Calculated properties

Compound & Symmetry & System & Method & Electronic heat capacity coefficient γ [mJ/(mol K²)] & lab value \\
\hline
trigonal N3RuZr2 & P-3m1 & - & PBEsol+DMFT & 5.046 & - \\
MoCo2Al & Fm-3m & (110) surface, 8.2 Å film & PBEsol+DMFT & 23.520 & - \\
orthorhombic LaNiO3 & Imma & [010], [001] shear strain component = +0.75% & PBEsol+DMFT & 8.800 & LaNiO3 (R-3c): Sommerfeld coefficient = 11.7 mJ/(mol K²) (on a single crystal) \\
tetragonal AlAu6Ni & P4/mmm & - & PBEsol+DMFT & 13.464 & - \\
monoclinic Pt2S4Te2V & C2/m & - & PBEsol+DMFT & 87.138 & - \\
hexagonal InO2Ti4Zn & P-6m2 & (10-10) in-plane biaxial strain of +1.2% & PBEsol+DMFT & 21.496 & - \\
ZrTiAg2Cu2In2 & P-4m2 & - & PBEsol+DMFT & 10.712 & - \\
tetragonal AuHf4Rh & P4/mmm & - & PBEsol+DMFT & 8.082 & - \\